{"compound": "ilmenite-type SnZnO3", "space_group": "R-3", "system": "+1.5% (0001) biaxial strain, out-of-plane dimension fixed", "method": "PET-OMat-S (machine-learned potential)", "lowest optical-branch frequency at the BZ center (negative for an imaginary mode) [cm^-1]": 101.5}
{"compound": "TiNbB", "space_group": "P3m1", "method": "DFT (PBEsol)", "lowest optical-branch frequency at the BZ center (negative for an imaginary mode) [cm^-1]": 226.1, "ab-plane electron-phonon resistivity at room temperature [μΩ cm]": 28.01, "e-ph resistivity at room temperature (I ∥ c) [μΩ cm]": 75.96, "electron-phonon coupling constant λ": 0.370, "electron mean free path at room temperature [nm]": 3.738}
{"compound": "Ga2CS", "space_group": "P63/mmc", "method": "r2SCAN meta-GGA", "lowest optical-branch frequency at the BZ center (negative for an imaginary mode) [cm^-1]": -33.73}
{"compound": "In5P2As3", "space_group": "R3m", "method": "GFN1-xTB (tight binding)", "lowest optical-branch frequency at the BZ center (negative for an imaginary mode) [cm^-1]": 17.67}
{"compound": "GePbC2", "space_group": "P-4m2", "method": "DFT-LDA", "lowest optical-branch frequency at the BZ center (negative for an imaginary mode) [cm^-1]": 153.8}
{"compound": "InGa3Sb4", "space_group": "P-4m2", "method": "DFT-LDA", "lowest optical-branch frequency at the BZ center (negative for an imaginary mode) [cm^-1]": 40.05}
{"compound": "CuAu-ordered Ga0.5Al0.5As", "method": "DFT (PBEsol)", "lowest optical-branch frequency at the BZ center (negative for an imaginary mode) [cm^-1]": 83.35, "directionally averaged lattice thermal conductivity κL at room temperature [W/(m·K)]": 35.90, "κph(300 K) perpendicular to the c axis [W/(m·K)]": 37.68, "lattice thermal conductivity in the c direction at room temperature [W/(m·K)]": 32.35, "κl,avg (300 K, no isotope scattering) [W/(m·K)]": 36.39, "expt.": "Ga0.5Al0.5As (alloy, F-43m): thermal conductivity 11 W/(m K) (alloy)"}
{"compound": "W2RhAl5", "space_group": "P4/mmm", "method": "DFT (PBEsol)", "lowest optical-branch frequency at the BZ center (negative for an imaginary mode) [cm^-1]": 81.56, "ab-plane electron-phonon resistivity at room temperature [μΩ cm]": 55.28, "e-ph resistivity at room temperature (I ∥ c) [μΩ cm]": 75.66, "electron-phonon coupling constant λ": 0.624, "electron mean free path at room temperature [nm]": 2.910}
{"compound": "In2Ni", "space_group": "I4/mcm", "method": "MACE-MPA-0 (machine-learned potential)", "lowest optical-branch frequency at the BZ center (negative for an imaginary mode) [cm^-1]": 82.12}
{"compound": "hcp Cd", "system": "uniaxial strain ε = -0.8% along [0001]", "method": "r2SCAN meta-GGA", "lowest optical-branch frequency at the BZ center (negative for an imaginary mode) [cm^-1]": 35.94, "ab-plane electron-phonon resistivity at room temperature [μΩ cm]": 10.87, "e-ph resistivity at room temperature (I ∥ c) [μΩ cm]": 17.37, "electron-phonon coupling constant λ": 0.742, "electron mean free path at room temperature [nm]": 10.64, "expt.": "unstrained Cd (P63/mmc): electron–phonon coupling constant 0.38 (by McMillan's formula, inverted McMillan formula from Tc and the Debye temperature); unstrained Cd (hcp, P63/mmc): resistivity 7.79 μΩ cm (along c, 298 K); unstrained Cd (hexagonal, P63/mmc): resistivity 6.8 μΩ cm (single crystal, in the basal plane, 293 K)"}
{"compound": "β-Li3N", "method": "DFT (PBEsol)", "lowest optical-branch frequency at the BZ center (negative for an imaginary mode) [cm^-1]": 231.2}
{"compound": "NiAs-type CuSn", "method": "r2SCAN meta-GGA", "lowest optical-branch frequency at the BZ center (negative for an imaginary mode) [cm^-1]": 109.1}